DFT results

DFT-r2SCAN predicts that rocksalt YSe [Fm-3m] (+1% biaxial strain in the (001) plane) has a cell volume per atom of 24.3 Å³/atom. Experimentally, unstrained YSe (Fm-3m) has a volume of 23.19 Å³/atom (diffraction). DFT-PBE predicts that rock-salt NaCl [Fm-3m] has a cell volume per atom of 23.1 Å³/atom. Experimentally, it has a volume of 22.43 Å³/atom (298 K, diffraction). DFT-r2SCAN predicts that Ta2ThCaO8 [C2] has a cell volume per atom of 13.0 Å³/atom. HSEsol predicts that NaNbS2 [P-6m2] has a cell volume per atom of 17.3 Å³/atom. Experiment gives NaNbS2 (P63/mmc) a volume of 17.81 Å³/atom (diffraction).